* Fe₂₁Ga₇O₄₀ in C2: r2SCAN+U magnetic moment 1.04 μB/atom
* KLaTh₂Te₄ in R3̄m: DFT-r2SCAN magnetic moment 0.00 μB/atom
* MgCo₄Te₂Se₃ in P1: DFT-PBEsol magnetic moment 0.20 μB/atom
* Sr2LaNbO6 in P21/c: DFT-r2SCAN magnetic moment 0.00 μB/atom
* RbMgCrBr6 in P312: DFT (LDA) magnetic moment 0.33 μB/atom
* Li₂CuO₂ in Immm: r2SCAN+U magnetic moment 0.00 μB/atom; vs lab value: saturation moment per atom = 0.198 μB (single crystal, in a saturating field, 1.45 K, pulsed-field magnetization to 60 T)
* Mo₄N₃ in Imm2: DFT-r2SCAN magnetic moment 0.00 μB/atom
* ScIr₂Co in C2/m: BEEF-vdW magnetic moment 0.19 μB/atom